Values from experiment

Task: give the experimental result for BaSnO3 (Pm-3m, 5 atoms per cell, diffraction).
Answer: cell volume V 69.35 Å³, or 13.87 Å³ per atom

Q: What cell volume V has been measured for Na3P11 (Pbcn, Z = 4, diffraction)?
A: 1275 Å³, or 22.77 Å³ per atom.

Task: give the experimental result for C5H4O2 (C2/c, 88 atoms per cell, 150 K, diffraction).
Answer: cell volume V 812.7 Å³, or 9.23 Å³ per atom

Task: give the experimental result for TePt (R-3m, hexagonal axes, Z = 6, diffraction).
Answer: cell volume V 271.8 Å³, or 22.65 Å³ per atom

Q: What cell volume V has been measured for NaCl (Fm-3m, 8 atoms per cell, 295 K, diffraction)?
A: 179.3 Å³, or 22.42 Å³ per atom.

Q: What cell volume V has been measured for NaSnH2C2O5F (P-1, 24 atoms per cell, 300 K, diffraction)?
A: 308.5 Å³, or 12.86 Å³ per atom.

Q: What cell volume V has been measured for DyZnAsO (P4/nmm, Z = 2, powder)?
A: 137.7 Å³, or 17.21 Å³ per atom.

Q: What cell volume V has been measured for SnO (tetragonal, P4/nmm, Z = 2)?
A: 69.89 Å³, or 17.47 Å³ per atom.

Q: What cell volume V has been measured for V2O5 (Pmn21, 14 atoms per cell, diffraction)?
A: 177.7 Å³, or 12.69 Å³ per atom.

Task: give the experimental result for TmZn2 (Imma, 12 atoms per cell, diffraction).
Answer: cell volume V 234 Å³, or 19.50 Å³ per atom

Task: give the experimental result for PrIn2Pd (I4mm, Z = 20, X-ray diffraction).
Answer: cell volume V 1808 Å³, or 22.60 Å³ per atom

Task: give the experimental result for KLu(MoO4)2 (orthorhombic layered, Pbcn, Z = 4, single crystal, 100 K, Pbcn setting, single-crystal XRD).
Answer: cell volume V 717.6 Å³, or 14.95 Å³ per atom

Task: give the experimental result for CuRh2O4 (tetragonally distorted spinel, I41/amd, 28 atoms per cell, 300 K, neutron powder diffraction).
Answer: cell volume V 301.5 Å³, or 10.77 Å³ per atom

Q: What cell volume V has been measured for Nb3Au (A15, Pm-3n, 8 atoms per cell, arc-melted, annealed in vacuum 1 week at 1400 C)?
A: 140.8 Å³, or 17.60 Å³ per atom.

Task: give the experimental result for Ca3(PO4)2 (R-3m, hexagonal axes, 39 atoms per cell).
Answer: cell volume V 445.5 Å³, or 11.42 Å³ per atom

Task: give the experimental result for Si2Ni (Fm-3m, 12 atoms per cell, diffraction).
Answer: cell volume V 158 Å³, or 13.17 Å³ per atom

Q: What cell volume V has been measured for MgAl2O4 (spinel, Fd-3m, Z = 8, powder, 294 K, quenched from 1273 K, X-ray diffraction)?
A: 528.1 Å³, or 9.43 Å³ per atom.

Q: What cell volume V has been measured for CsCeS2 (R-3m, hexagonal axes, 12 atoms per cell)?
A: 377.9 Å³, or 31.49 Å³ per atom.

Task: give the experimental result for UHg2 (hexagonal, P6/mmm, 3 atoms per cell).
Answer: cell volume V 69.43 Å³, or 23.14 Å³ per atom

Task: give the experimental result for Cu9Al4 (simple cubic, P-43m, 52 atoms per cell).
Answer: cell volume V 654 Å³, or 12.58 Å³ per atom

Q: What cell volume V has been measured for Rh3W (P63/mmc, 8 atoms per cell, diffraction)?
A: 112 Å³, or 14.00 Å³ per atom.

Q: What cell volume V has been measured for NaPr2OsO6 (P21/c, Z = 2, 294 K, diffraction)?
A: 261.3 Å³, or 13.06 Å³ per atom.

Task: give the experimental result for C7H13Cl2N (P212121, 92 atoms per cell, 293 K, diffraction).
Answer: cell volume V 916 Å³, or 9.96 Å³ per atom

Q: What cell volume V has been measured for CeH10C2Cl3O3 (P-1, 38 atoms per cell, 150 K, diffraction)?
A: 458.1 Å³, or 12.06 Å³ per atom.